CaNiNpO<sub>6</sub> [C2/c, monoclinic] by HSE06 hybrid DFT → calculated band-gap energy 2.40 eV
Sr2Ag4ZnIn3 [P-4m2] by r2SCAN meta-GGA → real part of the relative permittivity at 633 nm -15, imaginary dielectric function ε<sub>2</sub>(633 nm) 10
SrAu<sub>5</sub>Sb<sub>2</sub> [Immm, orthorhombic] by r2SCAN meta-GGA → n(Au 5d) per atom summed over filled states 9.7, occupied Au 5d band center relative to the Fermi level -4.60 eV, n(Sb 5s) per atom summed over filled states 1.8, occupied Sb 5s band center relative to the Fermi level -9.70 eV, n(Sb 5p) per atom summed over filled states 3.8, occupied Sb 5p band center relative to the Fermi level -3.63 eV
MnCo<sub>0.75</sub>Ni<sub>0.25</sub>Si [Pnma, orthorhombic], randomly mixed alloy by r2SCAN meta-GGA → E<sub>form</sub> -0.47 eV atom⁻¹
CuGa(SO<sub>4</sub>)<sub>2</sub> [C2/m, monoclinic], p-type conduction by HSE06 with spin–orbit coupling (remark: The holes are so heavy that they may hop rather than move in bands, which the calculation assumes) → Seebeck coefficient S at T = 900 K and doping concentration 1e+18 cm⁻³ 822 uV/K, Seebeck coefficient S at T = 900 K and doping concentration 1e+19 cm⁻³ 624 uV/K, Seebeck coefficient S at T = 900 K and doping concentration 1e+20 cm⁻³ 425 uV/K, Seebeck coefficient S at T = 900 K and doping concentration 1e+21 cm⁻³ 221 uV/K
RbAuBr3 [C2/m], holes by HSE06 with spin–orbit coupling → Seebeck coefficient S at T = 900 K and doping concentration 1e+18 cm⁻³ 191 uV/K, Seebeck coefficient S at T = 900 K and doping concentration 1e+19 cm⁻³ 434 uV/K, Seebeck coefficient S at T = 900 K and doping concentration 1e+20 cm⁻³ 257 uV/K, Seebeck coefficient S at T = 900 K and doping concentration 1e+21 cm⁻³ 88 uV/K
C<sub>14</sub>H<sub>16</sub>N<sub>10</sub>O<sub>8</sub>S<sub>2</sub> [P-1, triclinic] by r2SCAN+rVV10 → V<sub>zz</sub>(S) -20.3 ×10²¹ V/m², EFG asymmetry (S) 0.42, modulus of the sulfur nuclear quadrupole coupling e²Qq/h 34.0 MHz, highest S NQR frequency 17.5 MHz
Mg<sub>2</sub>Pd<sub>2</sub>CuZn<sub>5</sub> [P4/mbm, tetragonal] by r2SCAN meta-GGA → absorptive part of the interband relative permittivity at 0.5 eV 107, absorptive part of the interband relative permittivity at 0.75 eV 104, absorptive part of the interband relative permittivity at 1 eV 62, absorptive part of the interband relative permittivity at 1.25 eV 39, absorptive part of the interband relative permittivity at 1.5 eV 24, absorptive part of the interband relative permittivity at 2 eV 12
Sc<sub>4</sub>AsS<sub>4</sub> [I4/m, tetragonal] by revTPSS (remark: doubtful: it includes the strain energy of another functional's geometry) → E<sub>form</sub> -1.85 eV atom⁻¹
NaInI<sub>4</sub> [P2<sub>1</sub>/c, monoclinic] by r2SCAN+rVV10 → modulus of rigidity 5.5 GPa, Young's modulus E 14.0 GPa, Poisson's ratio 0.27, crystal density 4.36 g/cm3, B 9.9 GPa, A^U 0.14
BaAgF<sub>6</sub> [R-3m, rhombohedral] by r2SCAN meta-GGA → magnetic moment per atom 0.12 μ_B/atom
ZrSi2O6 [P-31m] by r2SCAN meta-GGA → magnetic moment per atom 0.00 μ_B/atom
Y3ScO6 [Ia-3] by DD-RSH-CAM with spin-orbit coupling → calculated lowest direct band-to-band transition energy minus band gap in DD-RSH-CAM 0.00 eV
SnIn<sub>2</sub>Se<sub>4</sub> [R-3m, rhombohedral] by r2SCAN meta-GGA → calculated band-gap energy 0.00 eV
film of Ti<sub>2</sub>InN (0001) (P6<sub>3</sub>/mmc) on Au (111) (Fm-3m) by r2SCAN+rVV10 → work of separation 4.24 J m⁻², shortest interfacial contact distance 2.60 Å, contact potential difference Φ(Ti<sub>2</sub>InN) − Φ(Au) -0.41 eV
Zn2In3Ga4 [C2/m] by r2SCAN meta-GGA → V<sub>zz</sub>(Zn) 3.55 ×10²¹ V/m², EFG asymmetry (Zn) 0.59, modulus of the zinc nuclear quadrupole coupling e²Qq/h 10.5 MHz, highest Zn NQR frequency 2.97 MHz
Ra<sub>2</sub>LaMoO<sub>6</sub> [C2/m, monoclinic] by r2SCAN+U → electron DOS effective mass 1.6 m₀, N<sub>C</sub> (300 K) 5.2e+19 cm⁻³, ΔE to next CB (same spin) 0.27 eV, effective hole mass 5.5 m₀, valence band DOS mass 7.1 m₀, hole effective density of states (Nv) at 300 K 4.7e+20 cm⁻³
FrK<sub>5</sub>F<sub>6</sub> [C2/m, monoclinic] by r2SCAN meta-GGA → average Fr Bader charge 0.91 e, average K Bader charge 0.87 e, average F Bader charge -0.88 e
C<sub>7</sub>H<sub>15</sub>NO<sub>5</sub> [P2<sub>1</sub>, monoclinic] by r2SCAN+rVV10 → hull distance 114 meV/atom, crystal binding energy relative to isolated atoms 4.39 eV atom⁻¹, crystal density 1.59 g/cm3
Bi<sub>2</sub>TeO<sub>5</sub> (100) (Aem2)/BaWO<sub>4</sub> (001) (I4<sub>1</sub>/a) stack by r2SCAN+rVV10 with HSE06 band edges → VBO (Bi<sub>2</sub>TeO<sub>5</sub> relative to BaWO<sub>4</sub>) 2.01 eV, CBO (Bi<sub>2</sub>TeO<sub>5</sub> relative to BaWO<sub>4</sub>) -1.12 eV
VNiIrPt [Pmmm] by MACE-MPA-0 (machine-learned potential) → lowest zone-center optical phonon frequency (negative if imaginary) 114.2 cm-1
AcRuPN [P4/nmm, tetragonal] by r2SCAN meta-GGA → absorptive part of the interband relative permittivity at 0.5 eV 0.55, absorptive part of the interband relative permittivity at 0.75 eV 0.61, absorptive part of the interband relative permittivity at 1 eV 0.81, absorptive part of the interband relative permittivity at 1.25 eV 3.1, absorptive part of the interband relative permittivity at 1.5 eV 3.7, absorptive part of the interband relative permittivity at 2 eV 5.7
Y<sub>8</sub>Sb<sub>3</sub>Te<sub>4</sub>S [R-3m, rhombohedral] by DFT (PBEsol) → DOS within ~0.4 eV of E<sub>F</sub> 0.410 states/eV per atom
Ca<sub>7</sub>CuPt<sub>2</sub>O<sub>12</sub> [C2, monoclinic] by r2SCAN and HSE06 → optical permittivity ε<sub>opt</sub> 4.13, ε<sub>0</sub> − ε<sub>∞</sub> 10.1, optical refractive index 2.03, optical anisotropy Δn 0.134, below-bandgap Fresnel reflectance 0.116, electronic dipole polarizability 33.7 Å³ per formula unit
Ag<sub>3</sub>SnP<sub>7</sub> [P2<sub>1</sub>/m, monoclinic], (001) surface plane, terminated by 3 Ag, with 3 P beneath, from the bulk band edges by r2SCAN meta-GGA → surface EA 3.95 eV
LiCaCeCl<sub>6</sub> [P-31c, trigonal] by r2SCAN+U → opposite-spin valence band edge below the VBM 1.89 eV, opposite-spin conduction band edge above the CBM 0.85 eV
Ni<sub>21</sub>Ga<sub>2</sub>B<sub>6</sub> [Fm-3m, cubic] by r2SCAN meta-GGA → E<sub>form</sub> -0.29 eV atom⁻¹
BaPd<sub>5</sub> [P6/mmm, hexagonal] by DFT (PBEsol) → crystal density 9.920 g/cm3, average distance from each atom to its closest neighbor 2.758 Å, a 5.468 Å, c-axis lattice parameter 4.328 Å, mean bond length between the Ba site and its 18 nearest neighbours 3.377 Å [measured: density 9.66 g/cm³ (CaCu5 type, X-ray density, X-ray powder diffraction), a = 5.503, c = 4.351 Å (powder X-ray diffraction)]
zircon-type ZrSiO<sub>4</sub>, B<sub>i</sub> diffusion, charge state +3 by HSE06 hybrid DFT → migration energy along [0 0 1] 0.57 eV
Ac<sub>4</sub>AsPH<sub>4</sub>Br<sub>2</sub> [C2/m, monoclinic] by r2SCAN+D3(BJ)-ATM → ε<sub>∞</sub> (isotropic average) 6.628, long-wavelength index of refraction (isotropic average) 2.575
WPt<sub>3</sub> [Pmmm, orthorhombic] by r2SCAN meta-GGA → lowest zone-center optical phonon frequency (negative if imaginary) 84.89 cm-1
PuIr<sub>3</sub>B<sub>2</sub> [P6/mmm, hexagonal] by r2SCAN meta-GGA → most intense Raman peak 656 cm-1